Q: What does r2SCAN give for monoclinic Sr<sub>2</sub>Ca<sub>3</sub>Zn<sub>2</sub> (C2/m)?
A: The log moment slope with log volume is -0.12.

Task: estimate the r2SCAN result for monoclinic Ag<sub>8</sub>Zn<sub>2</sub>Sn (P2/m).
Answer: field gradient Vzz (Zn) 3.93 ×10²¹ V/m², field gradient's asymmetry (Zn) 0.74, quadrupole coupling size (Zn) 11.6 MHz, highest NQR line (Zn) 3.20 MHz, field gradient Vzz (Sn) 9.58 ×10²¹ V/m² and field gradient's asymmetry (Sn) 0.44

Task: estimate the r2SCAN result for monoclinic MnCu<sub>5</sub>Zn<sub>8</sub> (C2).
Answer: plasma frequency 4.86 eV, rms Fermi velocity 7.10 ×10⁵ m/s, resistivity times mean free path 16.2 ×10⁻¹⁶ Ω m², lowest plasma frequency 4.67 eV, highest plasma frequency 5.19 eV and resistivity times mean free path along best axis 15.1 ×10⁻¹⁶ Ω m²

Q: What does r2SCAN give for monoclinic Ca<sub>3</sub>SnSi<sub>2</sub>O<sub>9</sub> (P2<sub>1</sub>/c)?
A: The formation energy is -3.03 eV per atom.

Q: What does r2SCAN give for trigonal Na<sub>2</sub>AcIrH<sub>8</sub> (P-3m1)?
A: The energy above hull is 31 meV/atom, the cohesive energy is 3.15 eV/atom, the density is 5.70 g/cm³ and the formation energy with spin-orbit coupling is -0.522 eV/atom.

Q: What does r2SCAN+rVV10 give for orthorhombic AuBrF<sub>2</sub> (Pnna)?
A: The mean Bader charge (Au) is 1.07 e, the mean Bader charge (Br) is 0.09 e and the mean Bader charge (F) is -0.58 e.

Q: What does r2SCAN give for tetragonal Zr<sub>2</sub>In<sub>5</sub> (P4/mbm)?
A: The states at the Fermi level is 0.52 per eV per atom.

Q: What does r2SCAN give for orthorhombic ScIn<sub>2</sub> (Cmmm)?
A: The mean Bader basin volume (Sc) is 13.4 Å³ and the mean Bader basin volume (In) is 27.2 Å³.

Q: What does HSE06 + spin-orbit coupling give for an In<sub>0.1875</sub>Al<sub>0.25</sub>Ga<sub>0.5625</sub>As/In<sub>0.1875</sub>Al<sub>0.625</sub>Ga<sub>0.1875</sub>P heterostructure (substrate: GaAs(001))?
A: The electron barrier from the first layer into the second is -0.118 eV, the hole barrier from the first layer into the second is 0.690 eV, the theoretical first layer's gap is 1.429 eV and the theoretical second layer's gap is 2.001 eV.

Task: estimate the r2SCAN + spin-orbit coupling result for monoclinic AgH<sub>4</sub>Te (C2/m).
Answer: valence spin splitting 0.00 meV, valence spin splitting coefficient α 0.00 eV Å, conduction spin splitting 0.00 meV and conduction spin splitting coefficient α 0.00 eV Å

Q: What does r2SCAN give for orthorhombic AgMgF<sub>3</sub> (Pnma)?
A: The field gradient Vzz (Ag) is -2.81 ×10²¹ V/m², the field gradient's asymmetry (Ag) is 0.13, the field gradient Vzz (Mg) is 0.081 ×10²¹ V/m², the field gradient's asymmetry (Mg) is 0.65, the quadrupole coupling size (Mg) is 0.388 MHz and the highest NQR line (Mg) is 0.109 MHz.

Task: estimate the r2SCAN result for orthorhombic SrNi<sub>2</sub>In<sub>3</sub> (Cmcm).
Answer: permittivity at 633 nm (ε1) 1.0 and permittivity at 633 nm (ε2) 16

Q: What does r2SCAN, averaged at 300 K, over all directions give for tetragonal Zn<sub>3</sub>BeO<sub>4</sub> (I-42m)?
A: The mean hole mass is 1.69 mₑ.

Task: estimate the r2SCAN result for tetragonal Sc<sub>2</sub>MgP<sub>2</sub> (P4/mbm).
Answer: colour CIELAB (L*) 74, colour CIELAB (a*) 2, colour CIELAB (b*) 4 and colour CIELAB (C*) 5

Q: What does r2SCAN+rVV10 give for triclinic CaMo<sub>2</sub>O<sub>5</sub>(SeO<sub>3</sub>)<sub>2</sub> (P-1)?
A: The elastic constant (C24) is 7.0 GPa, the elastic constant (C25) is 3.0 GPa, the elastic constant (C26) is 4.0 GPa, the elastic constant (C34) is 23.0 GPa, the elastic constant (C35) is -5.4 GPa and the elastic constant (C36) is 0.1 GPa.

Task: estimate the r2SCAN result for half-Heusler TaRuSb.
Answer: isochoric specific heat at 298 K 0.174 J/(g K)

Q: What does r2SCAN+D3(BJ) give for monoclinic TiZrS<sub>3</sub>Se (Pm)?
A: The highest zone-centre vibration of the computed cell is 347.2 cm⁻¹.

Task: estimate the r2SCAN with HSE06 band edges result for the La<sub>Sr</sub> defect in monoclinic Sr<sub>3</sub>W<sub>2</sub>O<sub>9</sub> (C2/c) (4e (0, 0.24, 0.25)) (remark: further charges may be stable).
Answer: zero phonon line (hole capture at charge 0) 3.71 eV, relaxation energy (hole capture at charge 0) 0.84 eV, mean phonon energy (hole capture at charge 0) 78 meV, lower bound on the Huang Rhys factor (hole capture at charge 0) 10.8, classical barrier to nonradiative capture (hole capture at charge 0) 2.44 eV and emission peak if radiative (hole capture at charge 0) 2.87 eV

Q: What does MACE-MPA-0 (machine-learned potential) give for trigonal BaMgAu<sub>2</sub>Ga<sub>2</sub> (P-3m1) (remark: without LO-TO splitting)?
A: The highest zone-center phonon frequency is 199 cm⁻¹.

Task: estimate the r2SCAN result for ilmenite-type CaSnO<sub>3</sub>.
Answer: lattice constant a 5.515 Å, lattice constant c 15.34 Å, density 5.099 g/cm³, mean distance to the nearest neighbour 2.107 Å, shortest distance from O to its first shell of neighbours 2.059 Å and longest distance from O to its first shell of neighbours 2.461 Å
In the lab, CaSnO3 (R-3) shows a = 5.487, c = 15.287 Å (diffraction). In the lab, CaSnO3 (perovskite type, Pnma) shows a density of 5.572 g/cm³ (X-ray cell volume).

Q: What does HSEsol give for monoclinic PbTi<sub>2</sub>O<sub>6</sub> (C2/m)?
A: The theoretical band gap is 2.43 eV.

Q: What does r2SCAN+rVV10 give for monoclinic CsRb<sub>3</sub>In<sub>2</sub>I<sub>6</sub> (C2/m)?
A: The field gradient Vzz (Cs) is -1.94 ×10²¹ V/m², the field gradient's asymmetry (Cs) is 0.16, the quadrupole coupling size (Cs) is 0.161 MHz, the highest NQR line (Cs) is 0.034 MHz, the field gradient Vzz (In) is -0.56 ×10²¹ V/m² and the field gradient's asymmetry (In) is 0.76.

Q: What does r2SCAN give for cubic NiInGa (F-43m)?
A: The nearest neighbours (Ni–Ga) is 2.56 Å and the nearest neighbours (Ni–In) is 2.56 Å.

Q: What does r2SCAN give for cubic ScRu<sub>2</sub>Si (Fm-3m)?
A: The plasma frequency is 4.67 eV, the rms Fermi velocity is 3.70 ×10⁵ m/s and the resistivity times mean free path is 8.87 ×10⁻¹⁶ Ω m².